Calculated properties

Formula; Space group; Case; Method; Remark; Result; experimental value
In3AlAs3Sb; Pmm2; at 1.5 GPa; r2SCAN; -; lowest q = 0 optical phonon frequency ν_opt (minus sign if imaginary) 39.73 cm-1; -
BaRh2B2N; I4/mmm; -; r2SCAN; -; "V_zz(Ba) 2.55 ×10²¹ V/m²; asymmetry parameter η of the Ba EFG tensor 0.00; Ba quadrupolar coupling constant C_Q (absolute value) 14.5 MHz; frequency of the uppermost Ba NQR line 7.27 MHz; V_zz(Rh) 10.0 ×10²¹ V/m²; asymmetry parameter η of the Rh EFG tensor 0.00"; -
cubic Na₃Sb; Fm3̄m; -; r²SCAN+rVV10; -; "E_above_hull 15 meV per atom; cohesive energy per atom 2.09 eV atom⁻¹; ρ_calc 3.09 g cm⁻³; spin-orbit-corrected formation energy per atom -0.546 eV atom⁻¹"; "Na3Sb (P63/mmc): formation enthalpy = -0.5687 eV/atom (298 K); Na3Sb (hexagonal, P63/mmc): density = 2.67 g/cm³ (calculated from crystal structure)"
Li₃Mn₂TaS₆; C2/m; -; r2SCAN; -; "Bader partial charge averaged over Li sites 0.90 e; Bader partial charge averaged over Mn sites 1.29 e; Bader partial charge averaged over Ta sites 2.28 e; Bader partial charge averaged over S sites -1.26 e"; -
ZrCoCu; Cmcm; -; r2SCAN; -; "width of the photon-energy range with hyperbolic dispersion 0.00 eV; avg. Im ε_inter for λ from 800 to 2500 nm 39"; -
SrAu; Cmcm; -; r2SCAN; -; DOS at E_F 0.62 per eV per atom; -
a-Si₀.₅₃Al₀.₄₇O₁.₅₈₆N₀.₁₁₉; -; -; r²SCAN+rVV10; a learned potential made the glass; "harmonic c_V at 100 K 0.244 J/(g K); harmonic c_V at 150 K 0.405 J/(g K); harmonic c_V at 200 K 0.544 J/(g K); harmonic c_V at 250 K 0.660 J/(g K); harmonic c_V at 300 K 0.756 J/(g K); harmonic c_V at 400 K 0.897 J/(g K)"; -
PtPdGe₂; Pmn2₁; biaxial ε_∥ = +1.5%, (001) plane; HSE06; -; computed bandgap energy 0.00 eV; -
As₂P; C2/m; at a temperature of 300 K; r²SCAN+rVV10; -; "κ_ph 13 W/mK; lattice thermal conductivity κ_pure of isotopically pure material 13 W/mK; polycrystalline lattice thermal conductivity (100 nm grain size) 7.0 W/mK; lattice thermal diffusivity α_L 8.7 mm²/s; volumetric heat capacity at constant volume 1.46 MJ/(m³ K); heat-capacity-weighted relative anharmonic linewidth (% of phonon frequency) 0.57"; -
post-titanite CaGe₂O₅; -; -; r2SCAN; -; "orientation-averaged linear CTE (1000 K) 9.3 ppm/K; orientation-averaged linear CTE (1300 K) 9.5 ppm/K"; -
Sc₂Rh₃Ga₂; C2/m; -; r2SCAN; -; "CIELAB lightness 75; redness (a*) 3; color parameter b* 9; metric chroma C*_ab 9"; -
Ca5Rh2Ag; I4/mcm; -; r2SCAN; -; "real part of the dielectric constant at a wavelength of 633 nm -3.8; imaginary part of the dielectric function at 633 nm 15"; -
VOCl; Pmmn; -; r²SCAN+U+rVV10; -; volume 16.4 Å3/atom; volume = 16.44 Å³/atom (diffraction)
BSeF; R3m; at a temperature of 600 K; r²SCAN+rVV10; -; median heat-carrier speed in the most thermally conductive direction 3.1 km s⁻¹; -
Y₃Au₄Sn₂Si₂; Immm; -; r2SCAN; -; "CIELAB lightness 77; redness (a*) 1; color parameter b* 2; metric chroma C*_ab 2"; -
Cr(110)/Mg₂SiO₄(100) interface; -; -; r²SCAN+rVV10; this method failed a lab check: a work of adhesion's change between two substrates; "work of separation (WoS) 1.22 J m⁻²; adhesion energy W_ad (capped at twice the metal's surface energy) 1.22 J m⁻²; contact angle (CA) 128 deg"; -